Simulation summary

According to PET-MAD-S 1.6 (machine-learned potential), La2BiTe in I41/amd has an atomic volume of 35 A^3/atom.
At the DFT-LDA level, In3BN4 in P-43m shows an atomic volume of 12 A^3/atom.
At the r2SCAN meta-GGA level, SrZn5Se6 in C2/m shows an atomic volume of 22 A^3/atom.
According to r2SCAN meta-GGA, the copper cadmium oxide Cu2Cd2O5 in Pna2_1, #33 has an atomic volume of 12 A^3/atom.
At the PET-OMat-S (machine-learned potential) level, MnAlBSnO6 in R3, #146 shows an atomic volume of 11 A^3/atom.
According to HSE06 hybrid DFT, the titanium vanadium aluminum carbide Ti3V3Al2C4 in P-3m1, #164 has an atomic volume of 12 A^3/atom.
At the DFT (PBEsol) level, SrZn2P2 in P-3m1 shows an atomic volume of 20 A^3/atom.
According to DFT (PBEsol), the Fe-Ga compound Fe3Ga in Immm, #71 (+2% uniaxial strain along [010]) has an atomic volume of 12 A^3/atom. As measured, unstrained Fe3Ga (Pm-3m) has a volume of 12.45 Å³/atom (diffraction).